DFT results

Pb2NbO2(SeO3)2Cl (No. 4), O_Cl by r2SCAN with HSE06 band edges (remark: further charges may be stable) → transition level above valence band (0/-1) 1.43 eV, transition level below conduction band (0/-1) 2.17 eV
Ca4PdAu (No. 123) by DFT-r2SCAN → resistivity times mean free path along worst axis 26.0 ×10⁻¹⁶ Ω m²
Pr5GeSi2 (I4/mcm) by DFT-r2SCAN → shear modulus 31.4 GPa, Young's modulus 79.8 GPa, Poisson ratio 0.27, density 6.28 g/cm³, hydrostatic bulk modulus 55.8 GPa, universal anisotropy index 0.29
NaAgBiBr5 (No. 15) by r2SCAN+rVV10 → formation energy -0.92 eV/atom
Mg4NiPtS8 (No. 12), uniaxial [100] strain of -1.6% by DFT-r2SCAN (remark: doubtful: the average over energy may be far from the value at the Fermi level itself, and can even change the other way) → density of states within about 0.4 eV of the Fermi level 0.346 states/eV per atom
Al2SiTe (I-42d), Al vacancy by r2SCAN+rVV10 with HSE06 band edges → zero phonon line (electron capture at charge +1) 0.89 eV, relaxation energy (electron capture at charge +1) 0.62 eV, mean phonon energy (electron capture at charge +1) 9 meV, lower bound on the Huang Rhys factor (electron capture at charge +1) 66.4, classical barrier to nonradiative capture (electron capture at charge +1) 0.03 eV
monoclinic ZrO2, Mg_Zr-N_O associate by DFT-HSE06 (remark: Mg_Zr–N_O(+5) has rearranged away from the named sites; Mg_Zr–N_O(+5) may not be converged) → binding energy (positive if they attract) (Mg_Zr(0) + N_O(+5) → Mg_Zr–N_O(+5)) 3.12 eV
ScGa3 contact on β-Ga2O3(001) by DFT-r2SCAN → interface energy -0.23 J/m²
BaCaF (No. 129) by r2SCAN+rVV10 → electrons outside the atoms per formula unit 0.07
K2NpSbSe4 (No. 10) by r2SCAN+rVV10 → field gradient Vzz (Sb) -3.16 ×10²¹ V/m², field gradient's asymmetry (Sb) 0.79, quadrupole coupling size (Sb) 41.4 MHz, highest NQR line (Sb) 11.3 MHz
EuAg2Ga2 (I4/mmm) by WC → magnetic moment 1.39 μB/atom
CoNi3Cu8 (No. 164) by DFT-PBEsol → formation energy 0.04 eV/atom
Hf2Fe7 (C2/m) by DFT-PBEsol → formation energy -0.22 eV/atom
rocksalt AgBr (No. 225) by DFT-HSE06 → calculated band gap 2.04 eV [measured: band gap = 2.5 eV (powder, UV-vis diffuse reflectance)]
Nd2GeBr2 (No. 164) by r2SCAN+rVV10 → volume 31.4 Å³/atom
CdGa3 (No. 65), uniaxial [010] strain of +2% by SevenNet-0 (machine-learned potential) (remark: doubtful: it relaxed to a cell whose proportions differ from the given one's by over 8%) → volume 20.4 Å³/atom
4H-AlN by DFT-r2SCAN → largest Pockels coefficient 1.74 pm/V, largest n3r 15.5 pm/V, largest n3r over the permittivity along the field 1.82 pm/V
In6TeO12 (No. 148), In_i, at the allowed chemical potentials that minimize its formation energy by r2SCAN with HSE06 band edges (remark: further charges may be stable) → formation energy with Fermi level at valence band top (charge +3) -3.14 eV, formation energy with Fermi level at valence band top (charge +1) 2.42 eV, formation energy with Fermi level at valence band top (charge 0) 5.28 eV
Ag5SbS4 (No. 12), uniaxial [100] strain of -2% by MACE-MPA-0 (machine-learned potential) → energy relative to the unstrained cell 0.552 meV/atom, uniaxial stress, positive in tension -0.333 GPa
ordered MgTe0.8S0.2 (No. 156) by r2SCAN+rVV10 → highest phonon frequency 389 cm-1, highest longitudinal phonon frequency at gamma 389 cm-1, mean phonon frequency 173 cm-1, Debye temperature of the mean phonon frequency 332 K, widest phonon gap 35 cm-1, zero point energy 32.2 meV/atom
Fr2NaBi (No. 194) by r2SCAN+rVV10 → electrons per atom (filled shells, Bi 6s) 1.9, band centre from the valence band top (filled shells, Bi 6s) -9.11 eV, electrons per atom (filled shells, Bi 6p) 4.6, band centre from the valence band top (filled shells, Bi 6p) -0.40 eV
Y6ZnAl5 (No. 65) by DFT-r2SCAN → elastic constant (C44) 70.7 GPa, elastic constant (C55) 71.2 GPa, elastic constant (C66) 15.5 GPa
Ag3VSSe3 (R3m) by HSE12s → calculated band gap 1.72 eV
hexagonal Na3Bi (No. 194) by GW (G0W0 from HSE06) → calculated band gap 0.55 eV [measured: Na3Bi (monolayer (single triple layer), (001) oriented, P63/mmc): band gap = 0.44 eV (monolayer, film, 5 K, scanning tunnelling spectroscopy)]